Fe₂ErSi₂ [I4/mmm], (100) face, 3.9 Å thick film | PBEsol+DMFT | Sommerfeld coefficient: 61.45 mJ/(mol K²)
MgBa₂P₂ [Ibam] | r²SCAN+rVV10 | vibrational entropy at 50 K: 27.5 J/(mol K) | vibrational entropy at 100 K: 70.5 J/(mol K) | vibrational entropy at 200 K: 137.0 J/(mol K) | vibrational entropy at 298 K: 182.0 J/(mol K) | vibrational entropy at 600 K: 266.5 J/(mol K) | vibrational entropy at 1000 K: 329.5 J/(mol K)
Ga₁₂Zn₃Ag [C2/m] | DFT (r2SCAN) | E_above_hull: 133 meV/atom | crystal binding energy relative to isolated atoms: 2.46 eV/atom | D(EF): 0.33 per eV per atom | Sommerfeld parameter γ from the bare DOS at EF: 12.3 mJ/(mol K²) | theoretical density: 6.75 g cm⁻³
melt-quenched amorphous Ni₀.₆₈W₀.₀₅Si₀.₂₇ | DFT (r2SCAN) (remark: a learned potential made the glass; some cells are partly ordered) | total DOS at the Fermi level: 0.61 per eV per atom | Sommerfeld constant from the bare density of states: 1.7 ×10⁻⁴ k_B/K per atom
Zr₃Sc₇ [C2/m] | DFT (r2SCAN) | E_above_hull: 74 meV/atom | crystal binding energy relative to isolated atoms: 4.46 eV/atom | D(EF): 1.16 per eV per atom | Sommerfeld parameter γ from the bare DOS at EF: 27.3 mJ/(mol K²) | theoretical density: 4.04 g cm⁻³
Bi₂Pd₃S₂ [I2₁3] | DFT (r2SCAN) | E_above_hull: 0.0 meV/atom | crystal binding energy relative to isolated atoms: 3.64 eV/atom | D(EF): 0.22 per eV per atom | Sommerfeld parameter γ from the bare DOS at EF: 3.57 mJ/(mol K²) | theoretical density: 9.02 g cm⁻³ | DFT+SOC formation energy: -0.361 eV/atom
calcite-type InBO₃ [R3̄c] | DFT (r2SCAN) | volume V at room temperature: 10.59 Å³ per atom | theoretical density at a temperature of 300 K: 5.44 g cm⁻³ | static bulk modulus: 167 GPa | 0 K bulk modulus: 162 GPa | 300 K bulk modulus: 161 GPa | constant-pressure heat capacity at room temperature: 80.0 J/(mol K) [experiment: volume 10.36 Å³/atom (296 K, diffraction), bulk modulus 158 GPa (synchrotron powder XRD in a diamond anvil cell at room temperature)]
SrPdSe₂O₆ [C2/c] | DFT (r2SCAN) | CV at 50 K: 49 J/(mol K) | CV at 100 K: 101 J/(mol K) | CV at 200 K: 160 J/(mol K) | CV at 298 K: 193 J/(mol K) | CV at 600 K: 231 J/(mol K) | CV at 1000 K: 242 J/(mol K)